DFT results

r2SCAN+rVV10 gives C22H26Br2N2O2 [#2] a stiffness coefficient c24 of -1.7 GPa, a stiffness coefficient c25 of 0.7 GPa, a stiffness coefficient c26 of 1.8 GPa, a stiffness coefficient c34 of -11.6 GPa, a stiffness coefficient c35 of -6.2 GPa and a stiffness coefficient c36 of 3.3 GPa. DFT (r2SCAN) gives the (001) surface of Ba-Ag-Ga compound Ba4Ag3Ga [#25] (Ba termination above Ga and, on the other side, Ba termination above Ag) an average surface energy of 0.32 J/m^2 and a mean tensile surface stress τ (in-plane average) of 0.7 N/m. r2SCAN shifted to the HSE06 gap gives KIn(CO3)2 [R-3] a direct absorption onset at α = 1 μm⁻¹ of 6.13 eV, a theoretical onset–gap separation (E_onset − E_gap) of 0.74 eV, a direct absorption onset at α = 10 μm⁻¹ of 6.57 eV, a direct optical absorption coefficient α at λ = 589 nm of 0.00 per μm and an ideal PCE at 0.5 μm absorber thickness (direct transitions only) of 0.0 %. DFT (PBEsol) predicts that a neutral aluminum vacancy defect (Vac_Al) (site 3 of 3) in scandium indium aluminum nitride (Sc3InAl3N7) [#8] (42-atom host supercell, chemical potentials taken from the elemental phases) (remark: doubtful) has a formation enthalpy of 7.7 eV. r2SCAN+SOC gives AgLaSrSe2S [#63] a σ/τ (undoped, 900 K) of 4e-05 ×10¹⁸ per Ω m s. DFT (r2SCAN) predicts that α-diboron trioxide has a V/N of 9 Å^3/atom. Experimentally, it has a volume of 9.05 Å³/atom (diffraction). r2SCAN+SOC gives Ca3Ge2As4 [#14] (remark: The undoped crystal's own electrons and holes change the coefficient by 10 μV/K or more up to 10¹⁸ per cm³ at 900 K, and the second set's often at heavier doping and lower temperature too. Those values hang on the gap, and on giving electrons and holes the same relaxation time. r2SCAN usually makes a gap too narrow. In the DFT code and without spin-orbit coupling, HSE06 gives these bands a gap of 1.22 eV) an undoped thermopower at 600 K with ∇T along the direction of best electrical conduction of -305 μV K⁻¹, an undoped thermopower at 900 K with ∇T along the direction of best electrical conduction of -303 μV K⁻¹, a Seebeck coefficient α without doping (second most conductive axis, T = 600 K) of -78 μV K⁻¹, a Seebeck coefficient α without doping (second most conductive axis, T = 900 K) of -17 μV K⁻¹, a thermoelectric power of the undoped crystal along its least conducting principal axis at 600 K of 378 μV K⁻¹ and a thermoelectric power of the undoped crystal along its least conducting principal axis at 900 K of 156 μV K⁻¹. r2SCAN+rVV10 shifted to the HSE06 gap predicts that C36H30I2P2Pd [P-1] has a static refractive index n(0) of 1.89, a high-frequency dielectric constant of 3.57, a 589 nm refractive index of 1.96, a birefringence Δn at long wavelengths of 0.052, a birefringence at 589 nm of 0.039 and an Abbe number (νd) of 15. DFT (r2SCAN) predicts that the (100) surface of ordered Cd0.25Zn0.75O [#31] has a γ_surf of 1.1 J/m^2. r2SCAN+SOC gives electrons in B-type Sc2O3 [C2/m] a peak thermoelectric power factor per relaxation time at 300 K of 6.7 ×10¹⁰ W/(m K² s), a peak thermoelectric power factor per relaxation time at 600 K of 14 ×10¹⁰ W/(m K² s) and a peak thermoelectric power factor per relaxation time at 900 K of 19 ×10¹⁰ W/(m K² s). DFT (r2SCAN) gives phosphorus replacing oxygen (P_O) in LaAlO3 glass (site-averaged, EF at the VBM, relative to black P and molecular O2) (remark: the same calculation in HSE06 failed its lab check; a learned potential made the glass) a defect formation enthalpy in charge state +1 of 3.64 eV, a defect formation enthalpy in charge state 0 of 6.27 eV and a defect formation enthalpy in charge state -1 of 8.10 eV. DFT (r2SCAN) predicts that the (150) surface of copper zinc indium sulfide (CuZn3InS5) [#20] has a γ_surf of 0.6 J/m^2.